With r²SCAN, we obtain for Na7Sr8Mn8CuH48 (Imm2, #44) (remark: the magnetic order is undecided) a max. atomic moment of 1.54 μ_B, a net magnetization of 0.11 T and an energy by which FM order is favored over the best competing order of -1 meV per magnetic atom.
Calculations on FeIr5 (Cmmm, #65) with r²SCAN yield a max. atomic moment of 3.19 μ_B, a net magnetization of 0.00 T, an absolute DOS spin polarization at EF of 0.00 % and an energy by which FM order is favored over the best competing order of -102 meV per magnetic atom.
With r2SCAN+U+rVV10, we obtain for MnScReO7 (P-3, #147) (remark: the magnetic order is undecided) a max. atomic moment of 2.62 μ_B, a net magnetization of 0.28 T and an energy by which FM order is favored over the best competing order of 0.0 meV per magnetic atom.
Calculations on Cu9Mg8Fe3Sb4O27 (P-62m, #189) with r2SCAN+U (remark: the magnetic order is undecided) yield a max. atomic moment of 3.75 μ_B, a net magnetization of 0.10 T and an energy by which FM order is favored over the best competing order of -306 meV per magnetic atom.
Calculations on NaSc3Ti5V6N15 (C2, #5) with r²SCAN yield a max. atomic moment of 1.47 μ_B, a net magnetization of 0.00 T and an absolute DOS spin polarization at EF of 0.00 %.
Measurements on CuSeO4 (Pnma) find an ordered moment of 0.9 μB (for Cu, give or take 0.1, at 7.2 K, by neutron diffraction, on a powder). With r²SCAN, we obtain for CuSeO4 (P-1) a max. atomic moment of 0.69 μ_B, a net magnetization of 0.00 T and an energy by which FM order is favored over the best competing order of -3 meV per magnetic atom.
With r2SCAN+rVV10, we obtain for NiHf2GeTe5 (P-3m1, #164) a max. atomic moment of 0.35 μ_B, a net magnetization of 0.01 T, an absolute DOS spin polarization at EF of 9 % and an energy by which FM order is favored over the best competing order of 7 meV per magnetic atom.
With HSE06, we obtain for Cu16Fe6O17 (C2, #5) a max. atomic moment of 3.67 μ_B, a net magnetization of 0.00 T and an energy by which FM order is favored over the best competing order of -306 meV per magnetic atom.
Calculations on Mn6GePo4 (P4/n, #85) with r2SCAN+rVV10 yield a max. atomic moment of 4.24 μ_B, a net magnetization of 0.00 T and an energy by which FM order is favored over the best competing order of -241 meV per magnetic atom.
With r²SCAN, we obtain for Pb8Cr7OsO32 (P1, #1) a max. atomic moment of 0.65 μ_B, a net magnetization of 0.00 T and an energy by which FM order is favored over the best competing order of -1 meV per magnetic atom.
With r²SCAN, we obtain for ZnMn4N5 (I4/m, #87) a max. atomic moment of 3.22 μ_B, a net magnetization of 0.00 T, an absolute DOS spin polarization at EF of 0.00 % and an energy by which FM order is favored over the best competing order of -92 meV per magnetic atom.
With r²SCAN, we obtain for Sc2As (Ccce, #68) (remark: the magnetic order is undecided) a max. atomic moment of 0.33 μ_B, a net magnetization of 0.11 T, an absolute DOS spin polarization at EF of 14 % and an energy by which FM order is favored over the best competing order of 1 meV per magnetic atom.
Calculations on TaW2Co2NiB3 (Amm2, #38) with r²SCAN yield a max. atomic moment of 0.85 μ_B, a net magnetization of 0.00 T, an absolute DOS spin polarization at EF of 0.00 % and an energy by which FM order is favored over the best competing order of -10 meV per magnetic atom.
Calculations on CoAgAs (Pm, #6) with r2SCAN+rVV10 yield a max. atomic moment of 1.02 μ_B, a net magnetization of 0.07 T and an absolute DOS spin polarization at EF of 31 %.
With r2SCAN+U, we obtain for V2MoO4 (P4122) a max. atomic moment of 2.12 μ_B, a net magnetization of 0.29 T and an energy by which FM order is favored over the best competing order of -157 meV per magnetic atom.
With r2SCANh, we obtain for Ba2VO4 (P2_1/c, #14) (remark: the magnetic order is undecided) a max. atomic moment of 0.69 μ_B, a net magnetization of 0.10 T and an energy by which FM order is favored over the best competing order of -1 meV per magnetic atom.